Simulation summary

r2SCAN+U run on CsCr6O12 (space group I4/m) finished: calculated band gap = 0.0 eV
r2SCAN+U run on rhombohedral Mg2Mn3O8 (space group R-3m, No. 166) finished: calculated band gap = 2.6 eV
r2SCAN+rVV10 run on trigonal CaY2Te4 (space group P-3m1, No. 164) finished: calculated band gap = 1.4 eV
hybrid DFT (HSE06) run on tetragonal Sr(BF4)2 (space group I4/m, No. 87) finished: calculated band gap = 10.2 eV
hybrid DFT (HSE06) run on Bi2Si2O7 (space group C2/m) finished: calculated band gap = 3.5 eV
DFT (PBE) run on cubic BAs finished: calculated band gap = 1.2 eV [experimental value: band gap 1.82 eV (cubic (zinc blende), single crystal, 300 K, UV-visible absorption)]
hybrid DFT (HSE06) run on TlInS2-II finished: calculated band gap = 1.2 eV [experimental value: TlInS2 (C2/c): band gap 2.2 eV (indirect)]
hybrid DFT (HSE06) run on Ba2TiSiO6 (space group Cm) finished: calculated band gap = 5.3 eV
DD-r2SCANH with spin-orbit coupling run on AgBe2InTe4 (space group I-4) finished: calculated band gap = 1.5 eV
HSE06@PBE run on trigonal Mo2Se3Te (space group P3m1, No. 156) finished: calculated band gap = 1.0 eV [experimental value: Mo2Se3Te (alloy, P63/mmc): optical gap 1.42 eV (1 layer, photoluminescence peak)]
DFT (r2SCAN) run on tetragonal KMo2O6 (space group P4/m, No. 83) finished: calculated band gap = 0.0 eV
r2SCAN+rVV10 run on Cs3Ni2I7 (space group I4/mmm) finished: calculated band gap = 0.8 eV
DFT (PBE) run on tetragonal CuHg3Te4 (space group I-42m, No. 121) finished: calculated band gap = 0.0 eV
DFT (r2SCAN) run on Ba2Cd(BO3)2 (space group C2/m) finished: calculated band gap = 4.0 eV
B3LYP run on zinc blende CdTe (space group F-43m, No. 216), (001) plane strained biaxially by +1% finished: calculated band gap = 1.8 eV [experimental value: unstrained CdTe (zinc blende, F-43m): band gap 1.5 eV]
hybrid DFT (HSE06) run on tetragonal PrOBr (space group P4/nmm, No. 129) (remark: 4f levels left out) finished: calculated band gap = 5.5 eV
PBE+D3(BJ) run on trigonal Ga4Te2SeS (space group P3m1, No. 156) finished: calculated band gap = 0.3 eV
hybrid DFT (HSE06) run on triclinic Zn19Si9O36(SO4) (space group P1, No. 1) finished: calculated band gap = 4.2 eV
hybrid DFT (HSE06) run on orthorhombic Ba3AsN (space group Pnma, No. 62) finished: calculated band gap = 1.1 eV
hybrid DFT (HSE06) run on IrTe2Br (space group Pmma) finished: calculated band gap = 0.6 eV
hybrid DFT (HSE06) run on orthorhombic Y3SbTe2Cl2 (space group Cmmm, No. 65) finished: calculated band gap = 0.9 eV
DFT (r2SCAN) run on monoclinic AgCdO2 (space group C2/m, No. 12) finished: calculated band gap = 0.1 eV
HSEsol run on orthorhombic Rb2MgS2 (space group Ibam, No. 72) finished: calculated band gap = 3.7 eV
hybrid DFT (HSE06) run on tetragonal ScInN2 (space group P4/mmm, No. 123), (001) plane strained biaxially by -3% finished: calculated band gap = 1.6 eV
hybrid DFT (HSE06) run on tetragonal CeTh2O6 (space group I4/mmm, No. 139) finished: calculated band gap = 3.4 eV
PBE+SOC run on Heusler LiPd2Ge (space group Fm-3m, No. 225), -2% uniaxial deformation along [001] finished: calculated band gap = 0.0 eV [experimental value: unstrained LiPd2Ge (Fm-3m): band gap 0 eV (a metal, no gap)]
hybrid DFT (HSE06) run on rhombohedral TlBiO3 (space group R-3, No. 148) finished: calculated band gap = 2.0 eV
hybrid DFT (HSE06) run on Na2HgSiS4 (space group I-4) finished: calculated band gap = 3.3 eV
HSE06+D3 run on ScHBrCl (space group Cmc21) finished: calculated band gap = 3.8 eV
GW (G0W0@PBEsol) run on rock salt PbSe (space group Fm-3m, No. 225) finished: calculated band gap = 0.7 eV [experimental value: band gap 0.27 eV (cubic, 300 K)]
HSE06@PBE run on AlB2N2P (space group I-4m2), +2.4% biaxial strain in the (001) plane, other dimensions held finished: calculated band gap = 2.1 eV
DFT (r2SCAN) run on monoclinic K3Si3B2O10Br (space group C2, No. 5) finished: calculated band gap = 5.6 eV